Calculated properties

[DFT-r2SCAN] amorphous Ni50B30W20 (remark: a learned potential made the glass): harmonic vibrational heat capacity per unit mass at 100 K = 0.155 J/g·K, harmonic vibrational heat capacity per unit mass at 150 K = 0.215 J/g·K, harmonic vibrational heat capacity per unit mass at 200 K = 0.255 J/g·K, harmonic vibrational heat capacity per unit mass at 250 K = 0.282 J/g·K, harmonic vibrational heat capacity per unit mass at 300 K = 0.300 J/g·K, harmonic vibrational heat capacity per unit mass at 400 K = 0.322 J/g·K
[DFT-HSE06] Mg2Al2S5 (space group P-3m1): computed electronic band gap = 2.97 eV
[DFT-r2SCAN] AlAs, complex of an O atom occupying an As lattice site and a C atom occupying an As lattice site: lowest calculated energy vs. the NN pair (charge 0, separation 5.68 Å) = 0.37 eV
[DFT-PBEsol] Pd6BBi2 (space group Fm-3m), (111) surface, 19.3 Å film: vacuum work function = 4.60 eV
[EAM (force field)] Mo3Ni2AgAl15 (space group Cm, #8) (remark: doubtful: it relaxed to a cell whose proportions differ from the given one's by over 8%): lowest zone-center optical phonon frequency (negative if imaginary) = 36.09 cm^-1
[DFT-HSE06] K2CeCdO4 (space group P2/m): computed electronic band gap = 3.82 eV
[DFT-r2SCAN] Sr2Al(CO3)F5 (space group P21/c), at 300 K: lattice thermal conductivity = 1.7 W/(m K), lattice thermal conductivity κ_pure of isotopically pure material = 1.7 W/(m K), lattice contribution to the thermal conductivity with 100 nm grains = 1.4 W/(m K), lattice thermal diffusivity = 0.69 mm²/s, CV = 2.40 MJ/(m³ K), heat-capacity-weighted anharmonic phonon linewidth as a percentage of frequency = 3.9
[revTPSS] CoPS (space group Pmn2_1, #31), -1% uniaxial strain along [100]: V/N = 13.2 Å^3/atom
[r²SCAN+U] Cu2Cl3 (space group Cc, #9): computed electronic band gap = 0.15 eV
[r²SCAN with spin–orbit coupling] Mo2CoPt (space group Pmmm): Co orbital magnetic moment (spin quantization axis along c) = 0.072 μ_B, m_orb(Co) for M ∥ b = 0.045 μ_B
[r²SCAN+rVV10] (100)-oriented BiS2 surface (space group P2_1, #4), outermost layer Bi, subsurface S, from the bulk band edges: surface ionization potential = 5.22 eV
[DFT-r2SCAN] (100)-oriented Zr7P4 surface (space group C2/m, #12), outermost layer Zr, subsurface Zr and ZrP: outward relaxation of surface Zr atoms relative to the slab center = -0.04 Å
[r²SCAN+rVV10 with HSE06 band edges] orthorhombic Ag2SO4(001)/tetragonal PbClF(001) heterojunction: VBO (film relative to the substrate) = 1.17 eV
[HISS] SrMg4Ge3 (space group P4/mmm, #123): density of electronic states g(E) within roughly 0.4 eV on either side of the Fermi level = 0.091 states/eV per atom
[r²SCAN+rVV10] amorphous Ge8Te32Se60 (at.%) (remark: a learned potential made the glass): mass density = 4.864 g/cc, Young's modulus (Y) = 15.981 GPa, mean coordination = 2.292, mean bond length ⟨d⟩ = 2.523 Å, formation energy E_f = 0.028 eV per atom
[MS0] TiNbSb (space group Pnma, #62): V/N = 19.0 Å^3/atom
[DFT-r2SCAN] CuZn2(AsO4)2 (space group P-1): vib. free energy (50 K) = 71 meV atom⁻¹, vib. free energy (100 K) = 70 meV atom⁻¹, vib. free energy (200 K) = 60 meV atom⁻¹, vib. free energy (298 K) = 43 meV atom⁻¹, vib. free energy (600 K) = -44 meV atom⁻¹, vib. free energy (1000 K) = -214 meV atom⁻¹
[HSE06 with spin–orbit coupling] Ca3TeS2 (space group P-3m1, #164): intrinsic conductivity normalised by the relaxation time τ at 900 K = 0.00016 ×10¹⁸ per Ω m s
[optB88-vdW] MgTaCu4 (space group F-43m, #216), +0.75% biaxial strain in the (001) plane: density of electronic states g(E) within roughly 0.2 eV on either side of the Fermi level = 0.726 states/eV per atom
[DFT-r2SCAN] CaTiAs (space group P4/nmm): mean Bader basin volume V_Bader of Ca = 14.5 Å³, mean Bader basin volume V_Bader of Ti = 15.0 Å³, mean Bader basin volume V_Bader of As = 33.8 Å³
[RPA, on RPBE's structures] (100)-oriented PdCu3Zn2 surface (space group C2/m, #12), sites: 1: hydrogen adsorption energy in the random phase approximation = -0.10 eV
[DFT-r2SCAN] Ca2V2O7 (space group P-1): enthalpy of formation = -3.02 eV per atom [measured: formation enthalpy -3083 kJ/mol (298 K, Kubaschewski's thermochemical tables)]
[DFT-r2SCAN] TiPt3 on Ga2AsP(001): interfacial energy per unit area (γ_int) = 0.59 J/m^2
[mBEEF] Ti4C3Bi (space group R-3m, #166) (remark: doubtful: it includes the strain energy of another functional's geometry): enthalpy of formation = -0.76 eV per atom